First-principles data

* Li2Sn(OH)6·2H2O (P2_1/c, No. 14): r2SCAN+rVV10 average volume per atom 7.8 A^3/atom; vs measured: volume = 8.04 Å³/atom (100 K, diffraction)
* film of Sn (100) on Al-ended Ti2AlN (0001) (211 MAX type): r2SCAN+rVV10 W_sep 1.55 J/m^2, min(W_sep, 2γ_metal) 1.19 J/m^2, wetting angle 0 degrees, interfacial distance 2.57 Å
* Cr2TeO6 (P42/mnm), (100) surface, ending in 3 O over Cr2Te, from the bulk band edges: HSE E_vac − E_VBM 8.73 eV
* Mg2Pt2Zn (Immm): r²SCAN bare conduction-electron plasma energy Ep 6.50 eV, minimum unscreened ħω_p over polarizations 5.27 eV, energy of the lowest-lying plasmon 10.75 eV, LSPR quality factor −ε′/ε″ (λ = 633 nm) 0.21, solar energy absorption of an opaque layer 39 %, light transmittance τv of a 10 nm layer 42 %